The element tantalum has an ionization potential of 7.55 eV.

For tungsten, the ionization potential is 7.86 eV.

The ionization potential of rhenium is 7.83 eV.

Osmium has an ionization potential of 8.44 eV.

For iridium, the ionization potential is 8.97 eV.

Platinum's ionization potential is 8.96 eV.